| Formula | Space group | System | Theory | Result | lab value |
|---|---|---|---|---|---|
| beta-USi2 | P6/mmm | - | r²SCAN | optical dielectric constant (real part, 633 nm) -3.1; optical dielectric constant (imaginary part, 633 nm) 22 | - |
| BaSr2(PO4)2 | R-3m | - | r²SCAN | Ba RMS displacement per axis at 0 K 0.037 angstrom; Sr RMS displacement per axis at 0 K 0.042 angstrom; P RMS displacement per axis at 0 K 0.041 angstrom; O RMS displacement per axis at 0 K 0.060 angstrom | - |
| Ca6ZrS8 | Fm-3m | - | r²SCAN | theoretical density 2.70 g cm⁻³; ΔE vs. competing phases -6 meV per atom; cohesive energy of the solid 5.12 eV per atom | - |
| BaZnB2O5 | C2 | - | r²SCAN | bulk modulus 61 GPa | - |
| TlSrInCl6 | P-31c | - | r2SCAN+rVV10 shifted to the HSE06 gap | E_onset (direct absorption, α = 1/μm) 4.37 eV; calculated onset energy in excess of the band gap Eg 0.13 eV; E_onset (direct absorption, α = 10/μm) 4.50 eV; direct contribution to the absorption coefficient at 589 nm 0.00 per μm; theoretical maximum power conversion efficiency of a 0.5 μm thick solar cell from direct absorption 0.0 % | - |
| FeTi6TaO16 | C2/m | - | r2SCAN+U | bulk modulus 231 GPa | - |
| K2NaFeO3 | Cmme | nitrogen substitutional on oxygen (N_{O}) (next to 1 Fe), substitution level 1/12 | GGA-PBEsol | total spin moment per cell 1 μB; highest spin moment of any atom 3.354 μB | - |
| YZnIn | Imm2 | - | r²SCAN | reflectance at 450 nm 45 %; reflectance at 550 nm 49 %; reflectance at 633 nm 51 %; reflectance at 650 nm 52 % | - |
| TlYI4 | C2/m | - | r2SCAN+rVV10 | electron effective mass parallel to the layers 0.69 m_e; density of states effective mass for electrons 2.3 m_e; Nc at room temperature 8.6e+19 per cm³; energy separation to the next conduction band 1.19 eV; valence-band hole effective mass 0.72 m_e; in-plane effective mass of holes 0.59 m_e | - |
| P-6m2 WN(0001) on P2/c Lu2WO6(001) | - | - | r2SCAN+rVV10 | shortest nearest-neighbor distance across the interface 1.83 angstrom; interfacial dipole shift 1.27 eV | - |
| IrSb2 | P21/c | O on Sb's site, site 4e at 0.16 0.64 0.32 | r2SCAN with HSE06 band edges | (+1/−1) thermodynamic transition level above the valence band edge 0.30 eV; (+1/−1) thermodynamic transition level below the conduction band edge 0.46 eV | - |
| Mn2Pd3Au6 | C2/m | - | r²SCAN | magnetic moment per atom 0.00 μ_B/atom | - |
| orthorhombic LaTiO3 | - | Ti 2p3/2 level | HSE | BE relative to the VBM 453.86 eV | - |
| Ag6MnF12 | R-3 | - | r2SCAN+U | bulk resistivity times mean free path along the axis where the product is largest 137 ×10⁻¹⁶ Ω m²; degree of spin polarization of the current 100 % | - |
| Pm-3m HfIr3(100) on P4mm BaTiO3(100) | - | - | r2SCAN+rVV10 | shortest nearest-neighbor distance across the interface 2.07 angstrom; interfacial dipole shift 0.33 eV | - |
| SiO2 | I4/m | - | r²SCAN | bulk modulus 195 GPa | SiO2 (P42/mnm): bulk modulus 300 GPa (polycrystal, ultrasonic velocities and Archimedes density) |